Li2Co3F12 (lithium cobalt fluoride) (space group P1) / r2SCAN+U / average volume per atom 10.8 A^3/atom
PtSnF8 (space group C2/c) / r²SCAN / average volume per atom 13.5 A^3/atom
Ra2SiS4 (space group P21/m) / r2SCANh / average volume per atom 29.1 A^3/atom
LaCuCl4 (lanthanum copper chloride) (space group I41/a) / r2SCAN+rVV10 / average volume per atom 23.8 A^3/atom
CsCl-type CsI (space group Pm-3m) / LDA / average volume per atom 42.5 A^3/atom [expt.: volume = 47.62 Å³/atom (diffraction)]
NiPoF6 (space group I4/m) / r2SCAN+U / average volume per atom 16.7 A^3/atom
HfAu4 (space group C2/c) / r²SCAN / average volume per atom 17.9 A^3/atom
Nb-W compound NbW2 (space group P-3m1) / PBEsol / average volume per atom 16.2 A^3/atom